Q: What does r2SCAN+rVV10 give for Ba₂NiZn intermetallic (space group R3m, #160)?
A: The theoretical energy band gap is 0.00 eV.

Task: estimate the r2SCAN+rVV10 result for BaGdAuSe3 (space group Cmcm).
Answer: theoretical energy band gap 1.56 eV

Q: What does r2SCAN-L give for Rb2IBrF2 (space group Cmcm)?
A: The theoretical energy band gap is 2.10 eV.

Task: estimate the GGA-PBEsol result for rhombohedral AgBiSe2 (space group R-3m).
Answer: theoretical energy band gap 0.00 eV
When AgBiSe2 (P-3m1) is measured, the band gap is 0.6 eV (at an unstated temperature).

Task: estimate the HSE06 hybrid DFT result for TlInCl2 (space group P4mm).
Answer: theoretical energy band gap 2.75 eV

Q: What does HSE06 hybrid DFT give for Cd₂ZnO₂Cl₂ (space group C2/m, #12)?
A: The theoretical energy band gap is 3.03 eV.

Task: estimate the r2SCAN-L result for Ba2LaTaO6 (space group R-3) (+2.4% uniaxial strain along [1-100], other dimensions held).
Answer: theoretical energy band gap 3.73 eV

Q: What does QSGW give for indium gallium fluoride (In₂GaF₅) (space group I4mm, #107)?
A: The theoretical energy band gap is 5.52 eV.

Q: What does HSE06 hybrid DFT give for LuAlTa2O8 (space group Imm2) (on the lattice of ScAlTa2O8)?
A: The theoretical energy band gap is 4.48 eV.

Q: What does GW (G0W0@r2SCAN) give for vanadium oxide (V₂O₅) (space group Cc, #9)?
A: The theoretical energy band gap is 3.04 eV.
In experiments on V2O5 (layered bulk V2O5, Pmmn), the optical gap is 2.35 eV (optical measurement from earlier literature).

Q: What does HSE06 hybrid DFT give for Li₃SbO₄ (space group I4/mmm, #139)?
A: The theoretical energy band gap is 3.71 eV.

Q: What does CAM-B3LYP give for CaI2 (space group P-3m1) (on the r2SCAN+rVV10 structure)?
A: The theoretical energy band gap is 7.40 eV.
Experiment gives CaI2 (P-3m1) a band gap of 6.0 eV.

Q: What does HSE06 hybrid DFT give for YAl2N3 (space group Cmc21)?
A: The theoretical energy band gap is 3.38 eV.

Task: estimate the DFT-LDA result for TaCr₂Mn intermetallic (space group F4̄3m, #216) ((111) biaxial strain, ε = +2.4%).
Answer: theoretical energy band gap 0.00 eV

Q: What does GGA-PBEsol give for YUO4 (space group P4/mmm) (remark: doubtful)?
A: The theoretical energy band gap is 0.00 eV.

Task: estimate the r2SCAN meta-GGA result for Y₅NiIr₄ intermetallic (space group P4/mmm, #123).
Answer: theoretical energy band gap 0.00 eV